[r2SCAN+rVV10] F3 O2 Os1 in Pc: B/G = 1.53, longitudinal sound velocity v_L = 2.67 km/s, shear-wave speed c_s = 1.58 km/s, average sound velocity = 1.75 km/s, Debye temperature = 222 K, lower limit of lattice thermal conductivity = 0.59 W/(m·K)
[DFT (r2SCAN)] CaHfZn in P4/nmm (remark: metallic, and in good metals electrons carry most of the heat): B/G = 1.99, longitudinal sound velocity v_L = 3.67 km/s, shear-wave speed c_s = 2.01 km/s, average sound velocity = 2.25 km/s, Debye temperature = 232 K, lower limit of lattice thermal conductivity = 0.51 W/(m·K)
[DFT (r2SCAN)] ZrCo (zirconium cobalt) in Pnma (remark: metallic, and in good metals electrons carry most of the heat): B/G = 2.65, longitudinal sound velocity v_L = 4.89 km/s, shear-wave speed c_s = 2.45 km/s, average sound velocity = 2.75 km/s, Debye temperature = 323 K, lower limit of lattice thermal conductivity = 0.85 W/(m·K); vs experiment: ZrCo (Pm-3m): Debye temperature 347 K (polycrystal, from elastic constants, from ultrasonic elastic moduli at 3 K)
[DFT (r2SCAN)] Ti2RuRh9 intermetallic in P4/mmm (remark: metallic, and in good metals electrons carry most of the heat): B/G = 1.73, longitudinal sound velocity v_L = 6.48 km/s, shear-wave speed c_s = 3.71 km/s, average sound velocity = 4.12 km/s, Debye temperature = 510 K, lower limit of lattice thermal conductivity = 1.3 W/(m·K)
[DFT (r2SCAN)] Ta4Nb3Fe intermetallic in P4/mmm (remark: metallic, and in good metals electrons carry most of the heat): B/G = 3.49, longitudinal sound velocity v_L = 4.51 km/s, shear-wave speed c_s = 2.05 km/s, average sound velocity = 2.31 km/s, Debye temperature = 267 K, lower limit of lattice thermal conductivity = 0.72 W/(m·K)
[r2SCAN+rVV10] sulvanite-type copper vanadium telluride: B/G = 1.67, longitudinal sound velocity v_L = 3.27 km/s, shear-wave speed c_s = 1.88 km/s, average sound velocity = 2.09 km/s, Debye temperature = 213 K, lower limit of lattice thermal conductivity = 0.46 W/(m·K)
[r2SCAN+rVV10] MoSb in P4/nmm (remark: metallic, and in good metals electrons carry most of the heat): B/G = 1.77, longitudinal sound velocity v_L = 3.73 km/s, shear-wave speed c_s = 2.12 km/s, average sound velocity = 2.35 km/s, Debye temperature = 254 K, lower limit of lattice thermal conductivity = 0.58 W/(m·K)
[DFT (r2SCAN)] Tb3CuSnSe7 in P63: B/G = 2.18, longitudinal sound velocity v_L = 3.59 km/s, shear-wave speed c_s = 1.91 km/s, average sound velocity = 2.14 km/s, Debye temperature = 219 K, lower limit of lattice thermal conductivity = 0.49 W/(m·K)
[DFT (r2SCAN)] palladium aluminum antimonide (Pd5AlSb) in P4/mmm (remark: metallic, and in good metals electrons carry most of the heat): B/G = 2.60, longitudinal sound velocity v_L = 4.93 km/s, shear-wave speed c_s = 2.49 km/s, average sound velocity = 2.79 km/s, Debye temperature = 327 K, lower limit of lattice thermal conductivity = 0.85 W/(m·K)
[DFT (r2SCAN)] SrCaCuGe2Si in Fmmm (remark: metallic, and in good metals electrons carry most of the heat): B/G = 1.30, longitudinal sound velocity v_L = 5.34 km/s, shear-wave speed c_s = 3.29 km/s, average sound velocity = 3.63 km/s, Debye temperature = 384 K, lower limit of lattice thermal conductivity = 0.84 W/(m·K)
[DFT (r2SCAN)] SrY4In5 intermetallic in P4/mmm (remark: metallic, and in good metals electrons carry most of the heat): B/G = 2.48, longitudinal sound velocity v_L = 3.64 km/s, shear-wave speed c_s = 1.86 km/s, average sound velocity = 2.09 km/s, Debye temperature = 205 K, lower limit of lattice thermal conductivity = 0.45 W/(m·K)
[DFT (r2SCAN)] LaRu2Si in Cmcm (remark: metallic, and in good metals electrons carry most of the heat): B/G = 2.78, longitudinal sound velocity v_L = 5.10 km/s, shear-wave speed c_s = 2.51 km/s, average sound velocity = 2.82 km/s, Debye temperature = 315 K, lower limit of lattice thermal conductivity = 0.79 W/(m·K)
[DFT (r2SCAN)] ε-thulium sesquisulfide: B/G = 2.51, longitudinal sound velocity v_L = 4.59 km/s, shear-wave speed c_s = 2.34 km/s, average sound velocity = 2.62 km/s, Debye temperature = 270 K, lower limit of lattice thermal conductivity = 0.62 W/(m·K)
[r2SCAN+U] strontium niobium molybdenum oxide (Sr3Nb2MoO9) in P-3m1 (remark: metallic, and in good metals electrons carry most of the heat): B/G = 2.05, longitudinal sound velocity v_L = 7.12 km/s, shear-wave speed c_s = 3.87 km/s, average sound velocity = 4.32 km/s, Debye temperature = 544 K, lower limit of lattice thermal conductivity = 1.5 W/(m·K)
[r2SCAN+rVV10] CaIr4Bi12 intermetallic in Im-3 (remark: metallic, and in good metals electrons carry most of the heat): B/G = 2.19, longitudinal sound velocity v_L = 3.44 km/s, shear-wave speed c_s = 1.83 km/s, average sound velocity = 2.05 km/s, Debye temperature = 203 K, lower limit of lattice thermal conductivity = 0.44 W/(m·K)
[r2SCAN+U] F9 O3 V4 in P1: B/G = 0.64, longitudinal sound velocity v_L = 5.01 km/s, shear-wave speed c_s = 3.57 km/s, average sound velocity = 3.87 km/s, Debye temperature = 495 K, lower limit of lattice thermal conductivity = 1.3 W/(m·K)